CaBiO2Cl (space group #63) by HSE06+D3 → calculated band gap 4.6 eV
SmPt2In (space group #194) by GGA-PBE → density 12.83 g/cm³, energy above competing phases -29 meV/atom, states at Fermi level 0.47 per eV per atom
ZrTi2N3I3 (space group #11) by r2SCAN+rVV10 → net magnetic moment 0.0 μB per atom
L12 TiPd3 by GGA-PBEsol → volume 14 Å³ per atom [observed: volume = 13.94 Å³/atom (diffraction)]
La2PtO2 (space group #139) by HSE06 hybrid DFT → volume 20 Å³ per atom
CuMoCl4 (space group P-1) by r2SCAN+rVV10 → largest atomic moment 1.54 μB, magnetisation 0.00 T, lead of parallel spins over the best other order -202 meV per magnetic atom
Al (space group Fm-3m), +1% uniaxial strain along [110] by GGA-PBEsol → calculated band gap 0.0 eV [observed: unstrained Al (Fm-3m): band gap = 0 eV (a metal, no gap)]
MgZn2O3 (space group #139) by GGA-PBEsol → volume 10 Å³ per atom
Sr3Nb2O8 (space group #166) by HSE06 hybrid DFT → calculated band gap 5.8 eV
TlW2Cl7 (space group #131) by r2SCAN+U+rVV10 → net magnetic moment 0.0 μB per atom
AgInF4 (space group #14) by r2SCAN meta-GGA → density 5.64 g/cm³, cohesive energy 3.72 eV/atom
SmTaO4 (space group #14) by the free ion's multiplets → free f ion's effective moment at 300 K 1.6 μB
AgMoO2(AsO4) (space group #33) by r2SCAN with independent particles and HSE06's gap, at 589 nm → birefringence at 589 nm, if that lies below the direct gap 0.232, refractive index at 589 nm, if that lies below the direct gap 2.17
Li2TiGeO5 (space group #31) by r2SCAN meta-GGA → volume 11 Å³ per atom
antifluorite Li2S, under biaxial strain of +3% in the (110) plane by GGA-PBEsol → density 1.615 g/cm³, strain normal to the (110) plane -1.272 % [observed: unstrained Li2S (Fm-3m): density = 1.66 g/cm³ (given as specific gravity)]
ZrO2 (space group P21/m) by DD-r2SCANH with spin-orbit coupling → calculated band gap 6.7 eV [observed: ZrO2 (phase not stated): band gap = 5.8 eV (indirect)]
Hg7Ga11Ge7P25 (space group P1) by r2SCAN meta-GGA → formation energy -0.2 eV per atom
YLu2ScO6 (space group #146), under biaxial strain of +1% in the (11-20) plane by r2SCAN meta-GGA (remark: doubtful) → hole mass (harmonic mean over directions) 1.257 m_e
VNb2N3 (space group P-6m2) by GGA-PBEsol → volume 10 Å³ per atom
UO3 (space group P63/mmc), no spin by r2SCAN+U → volume 11 Å³ per atom [observed: UO3 (Pm-3m): volume = 17.82 Å³/atom (diffraction)]
CaZn2Sb2 (space group #164), under 1 GPa by SevenNet-0 (machine-learned potential) → volume 26 Å³ per atom [observed: CaZn2Sb2 (P-3m1) at ambient pressure: volume = 25.50 Å³/atom (diffraction)]
CaMnTc2O6 (space group #26) by r2SCAN+U → volume 11 Å³ per atom
PbCuTeO4 (space group Cc) by r2SCAN+rVV10 → density 7.36 g/cm³, energy above competing phases 56 meV/atom, cohesive energy 4.09 eV/atom
Ba4AlSi3 (space group Pmc21) by r2SCAN meta-GGA → volume 33 Å³ per atom
MoCu (space group P4/mmm) by r2SCAN meta-GGA → volume 14 Å³ per atom
Nd6Cu16Al7 (space group #225), compare: mixture by DFT-LDA (remark: 4f levels left out) → calculated band gap in LDA 0.00 eV
InAl2P3 (space group #119) by r2SCAN meta-GGA → mean electron effective mass 0.33 electron masses
SbBN2 (space group #115) by GGA-PBEsol → density 6.459 g/cm³, mean distance to the nearest neighbour 1.784 Å, lattice constant a 2.824 Å, lattice constant c 5.178 Å, mean distance from the Sb site to its 4 nearest neighbours 2.292 Å
CsKO2 (space group #189) by r2SCAN+rVV10 → net magnetic moment 0.0 μB per atom
AlBN2 (space group #160), under biaxial strain of +3% in the (0001) plane by PET-OMat-S (machine-learned potential) → volume 9 Å³ per atom
CrRuP (space group #62) by r2SCAN meta-GGA → largest atomic moment 3.01 μB, magnetisation 0.00 T, lead of parallel spins over the best other order -265 meV per magnetic atom
LiCoPO4 (space group #74) by r2SCAN+U → largest atomic moment 2.62 μB, magnetisation 0.00 T, lead of parallel spins over the best other order -7 meV per magnetic atom [observed: LiCoPO4 (olivine, Pnma): ordered moment = 3.35 μB (for Co); LiCoPO4 (olivine, orthorhombic, Pnma): saturation moment per atom = 0.5143 μB (along b, pulsed-field magnetization)]